Al₅Mn₃ (space group No. 139) / DFT (r2SCAN) / K0 98 GPa
Ag₃F₆I₂Ta (space group No. 12) / DFT (r2SCAN) / heat of formation -2.08 eV atom⁻¹
Al₄In₂Y₃ (space group No. 12) / DFT (r2SCAN) / occupation n_3p per Al atom 2.2 / occupied Al 3p band center relative to the Fermi level -2.95 eV
LiO₆SbTl₂ (space group No. 146), Mössbauer signal from 121Sb nuclei / DFT (r2SCAN) / isomer shift at Sb nuclei (InSb standard) 7.64 mm/s / e²qQ for Sb -0.44 mm/s / Vzz(Sb) 1.01 ×10²¹ V/m² / Sb quadrupolar asymmetry parameter ηQ 0.00
Mg3V2O8 (space group R-3m) / DFT (r2SCAN) / a-axis CTE at room temperature 12.4 ppm/°C / b-axis CTE at room temperature 12.4 ppm/°C / linear thermal expansion coefficient along the c axis at room temperature 1.7 ppm/°C
CoNi₉Ti₂ (space group No. 123) / DFT (r2SCAN) / Vzz(Ti) 0.13 ×10²¹ V/m² / Ti quadrupolar asymmetry parameter ηQ 0.00 / magnitude of the Ti quadrupole coupling constant 0.749 MHz / highest pure quadrupole resonance frequency of titanium 0.160 MHz / Vzz(Co) -6.00 ×10²¹ V/m² / Co quadrupolar asymmetry parameter ηQ 0.00
Sc6AuAs2Se3 (space group C2/m) / DFT (r2SCAN) / ρ × λ (worst axis) 51.0 ×10⁻¹⁶ Ω m²
Ba₂Se₅UZn (space group No. 36) / r2SCAN+rVV10 / distance between the nearest zinc and selenium atoms 2.37 angstrom / distance between the nearest uranium and selenium atoms 2.76 angstrom / distance between the nearest barium and selenium atoms 3.18 angstrom
F₅H₈N₂Ti (space group No. 62) / r2SCAN+U+rVV10 / m(Ti) 0.69 μB
AgO₆PdPt₂ (space group No. 65), +2.4% biaxial strain in the (001) plane, other dimensions held / DFT-PBEsol / density of states within about 0.2 eV of the Fermi energy 0.389 states/eV per atom / strain energy 18.29 meV per atom / average in-plane stress (tensile positive) 10.40 GPa
MgO₈RaSi₂Sr₂ (space group No. 164) / DFT (r2SCAN) / cell volume per atom 13.4 Å³ per atom
PS₄Sc (space group No. 2), S 2p core level, reference: 2H-TaS2, in space group 194 / DFT (r2SCAN) / electron binding energy with the valence band edge Ev taken as zero 160.96 eV / core-level shift (CLS) 0.15 eV / core-level shift excluding final-state screening -0.65 eV / BE shift due to core-hole screening 0.81 eV
ErVO4 (space group I41/a) / DFT-PBEsol / cell volume per atom 11.4 Å³ per atom; vs measured: ErVO4 (I41/amd): volume 13.17 Å³/atom (diffraction)
GaGeSe (space group R-3m) / r2SCAN+rVV10 / electron effective mass 0.11 m_0
Sr2Ga3Al4Si (space group P-4m2) / DFT (r2SCAN) / calculated band-gap energy 0.00 eV
rhombohedral ZnPdF₆(01-12)/4H SiC(11-20) / r2SCAN+rVV10 with HSE06 band edges / valence band offset of ZnPdF₆ with respect to SiC -1.72 eV / conduction band offset of ZnPdF₆ with respect to SiC -0.964 eV
LaH2I3 (space group C2/m) / r2SCAN+rVV10 / distance between nearest hydrogen atoms 0.75 angstrom / distance between the nearest lanthanum and iodine atoms 3.18 angstrom
Al₂InN₃ (space group No. 119), at 10 GPa / DFT (r2SCAN) / lowest optical phonon frequency at Γ (imaginary shown as negative) 159.5 cm⁻¹ / average lattice thermal conductivity at room temperature 116.9 W/m-K / lattice thermal conductivity κ⊥ (normal to c) at room temperature 145.6 W/m-K / lattice thermal conductivity (κxx + κyy + κzz)/3 at room temperature with one isotope per element 117.9 W/m-K
Br₃Pa (space group No. 2) / r2SCAN+rVV10 / electron effective mass 3.20 m_0
GeMg₂N₄Si (space group No. 82) / PET-OMat-S (machine-learned potential) / lowest optical phonon frequency at Γ (imaginary shown as negative) 258.4 cm⁻¹
Ba2ZnOsO6 (space group Fm-3m) / DFT (r2SCAN) / R(450 nm) 29 % / R(550 nm) 21 % / R(633 nm) 19 % / R(650 nm) 18 %
CrVO4-type InO₄V, F atom occupying an O lattice site, site 8f at 0 0.25 0.05 / r2SCAN with HSE06 band edges (remark: further charges may be stable) / E_ZPL (hole capture, initial charge 0) 3.21 eV / structural relaxation energy after a defect of charge 0 captures a hole 1.00 eV / avg. phonon energy (h⁺ capture at q = 0) 79 meV / Huang–Rhys factor (lower bound) for hole capture in the 0 charge state 12.6 / classical barrier ΔEb for non-radiative hole capture in the 0 charge state 1.22 eV / emission peak energy for radiative hole capture in charge state 0 2.21 eV
Ca₁₁Sb₁₀ (space group No. 139) / r2SCAN+rVV10 / Bader partial charge averaged over Ca sites 1.39 e / Bader partial charge averaged over Sb sites -1.53 e
Ti2GaAl2 (space group P4/m) / DFT (r2SCAN) / 11 component of the elastic stiffness tensor in Voigt notation 222 GPa / 12 component of the elastic stiffness tensor in Voigt notation 67.7 GPa / 13 component of the elastic stiffness tensor in Voigt notation 77.0 GPa / 33 component of the elastic stiffness tensor in Voigt notation 186 GPa / 44 component of the elastic stiffness tensor in Voigt notation 115 GPa / 66 component of the elastic stiffness tensor in Voigt notation 73.7 GPa
Mn6C2N (space group P-31m) / DFT (r2SCAN) / bare conduction-electron plasma energy Ep 3.22 eV / lowest unscreened intraband plasma energy over electric-field directions 3.16 eV / lowest-energy plasmon 12.97 eV / percentage of solar radiation absorbed by an opaque slab 46 % / visible light transmission (VLT) through a 10 nm film 24 % / spectral width of the hyperbolic regime 0.00 eV
Co₄Mn₅Ru (space group No. 123) / DFT (r2SCAN) / L* 76 / a* coordinate in CIELAB color space -1 / b* (CIELAB color) -5 / CIELAB chroma C* 5
Ba₃Mg₂Sb₄ (space group No. 12), conduction electrons / HSE06 with spin–orbit coupling / thermopower at 600 K for a doping level of 1e+18 cm⁻³ -19 μV K⁻¹ / thermopower at 600 K for a doping level of 1e+19 cm⁻³ -28 μV K⁻¹ / thermopower at 600 K for a doping level of 1e+20 cm⁻³ -83 μV K⁻¹
GeNbTi (space group No. 139) / vdW-DF-cx / heat of formation -0.57 eV atom⁻¹
Cr₄Se₈Si (space group No. 216) / DFT (r2SCAN) (remark: may be too low, without LO-TO splitting) / largest phonon frequency in the Brillouin zone 367 cm⁻¹
CoGaV₆ (space group No. 200), (100)-oriented surface, top layer half a plane of V, then V₂Ga / DFT (r2SCAN) / work function Φ 4.20 eV
BaPb2Sb2 (space group R-3m) / r2SCAN+rVV10 / volume-specific absorption cross-section σ_abs/V of a small sphere in H₂O (400–700 nm) 6.9 μm²/μm³ / volume-specific absorption cross-section σ_abs/V of a small sphere in H₂O (700–1350 nm) 1.8 μm²/μm³
AuBrF2 (space group Pnna) / r2SCAN+rVV10 / E_hull 0.0 meV per atom / cohesive energy 2.63 eV atom⁻¹ / mass density 7.02 g/cm^3 / formation energy with SOC -0.883 eV atom⁻¹